Computed values

Formula	Symmetry	Case	lab value	Theory	Volume [Å³ per atom]
MgC2	#136	-	-	HSE06	12.7
L21 ScCu2In	-	+2% biaxial strain parallel to (001)	unstrained ScCu2In (Fm-3m): volume = 16.09 Å³/atom (diffraction)	MS-PBEl	16.5
Cd2Au2O7	#227	-	-	HSE06	12.0
CoIr2Al4	#166	-	-	r2SCAN	14.4